crystal  space group  system  functional  remark  result  experimental value
cubic Laves phase NdPt₂  -  -  rVV10  -  unit-cell edge length a 7.887 Å  a = 7.694 Å (diffraction)
a-La₂O₃  -  O vacancy, site-averaged  HSE06  this method failed its lab check; a learned potential made the glass  U_eff = E(q+1) + E(q−1) − 2E(q) at q = +1 0.47 eV  -
Y₂AuZn  P4/mmm, No. 123  -  r2SCAN  -  G-modulus 40.0 GPa; Young's modulus (Y) 102 GPa; Poisson's ratio 0.28; volumetric mass density 8.02 g/cc; bulk modulus (K) 78.0 GPa; elastic anisotropy (universal index) 0.12  -
TlTaS₃  Pnma, No. 62  S on the Tl site, defect formation energy minimized over growth conditions  r2SCAN with HSE06 band edges  further charges may be stable  defect formation energy E^f for a mid-gap Fermi level 0.43 eV  -